{"formula": "CrTe (NiAs type, P63/mmc, 4 atoms per cell)", "source": "measured", "cell volume V [Å³]": 86}
{"formula": "LiReO3 (LiNbO3 type, R3c, hexagonal axes, 30 atoms per cell, neutron powder diffraction)", "source": "measured", "cell volume V [Å³]": 301}
{"formula": "HfPd3 (P63/mmc, 16 atoms per cell, diffraction)", "source": "measured", "cell volume V [Å³]": 249}
{"formula": "C12H13Fe2NO6S2 (P-1, Z = 2, 150 K, diffraction)", "source": "measured", "cell volume V [Å³]": 862}
{"formula": "HoTe3 (Cmcm, 16 atoms per cell, 300 K, diffraction)", "source": "measured", "cell volume V [Å³]": 465}
{"formula": "HgMn (CsCl type, Pm-3m, Z = 1)", "source": "measured", "cell volume V [Å³]": 36}
{"formula": "K2AlF5 (K2AlF5-1, Cs2MnF5 type, P4/mmm, Z = 1, approximate, rounded value)", "source": "measured", "cell volume V [Å³]": 132}
{"formula": "C5H8O5N12 (P-1, 60 atoms per cell, 296 K, diffraction)", "source": "measured", "cell volume V [Å³]": 594}
{"formula": "ZrTe (NiAs type, P63/mmc, Z = 2)", "source": "measured", "cell volume V [Å³]": 91}
{"formula": "K2SO4 (orthorhombic beta-K2SO4 (olivine type), Pnma, Z = 4, powder X-ray diffraction)", "source": "measured", "cell volume V [Å³]": 435}
{"formula": "Au3Gd3Sb4 (Au3Y3Sb4 type, I-43d, 40 atoms per cell)", "source": "measured", "cell volume V [Å³]": 960}
{"formula": "C9H8BF4N2 (P-1, Z = 2, 180 K, diffraction)", "source": "measured", "cell volume V [Å³]": 485}
{"formula": "PuH2 (Fm-3m, Z = 4)", "source": "measured", "cell volume V [Å³]": 154}
{"formula": "CaPb3 (Cu3Au type, Pm-3m, 4 atoms per cell, at 75.2 at.% Pb)", "source": "measured", "cell volume V [Å³]": 118}
{"formula": "NiSi (Pnma, 8 atoms per cell, powder X-ray diffraction)", "source": "measured", "cell volume V [Å³]": 97}
{"formula": "Al8C3N4 (21R, R-3m, hexagonal axes, 45 atoms per cell)", "source": "measured", "cell volume V [Å³]": 492}
{"formula": "Ru7B3 (Th7Fe3 type, P63mc, Z = 2)", "source": "measured", "cell volume V [Å³]": 228}
{"formula": "Sn3N4 (Fd-3m, 56 atoms per cell, powder X-ray diffraction)", "source": "measured", "cell volume V [Å³]": 737}
{"formula": "UN2 (Fm-3m, Z = 4, diffraction)", "source": "measured", "cell volume V [Å³]": 149}
{"formula": "TaPt3 (Pmmn, 8 atoms per cell, diffraction)", "source": "measured", "cell volume V [Å³]": 123}
{"formula": "TmRh2Si2 (I4/mmm, 10 atoms per cell)", "source": "measured", "cell volume V [Å³]": 158}
{"formula": "H4PbC4SO4 (Iba2, 112 atoms per cell, 180 K, diffraction)", "source": "measured", "cell volume V [Å³]": 1320}
{"formula": "Ti3AlN (cubic, Pm-3m, Z = 1)", "source": "measured", "cell volume V [Å³]": 70}
{"formula": "Na5Al3F14 (P4/mnc, Z = 2, diffraction)", "source": "measured", "cell volume V [Å³]": 512}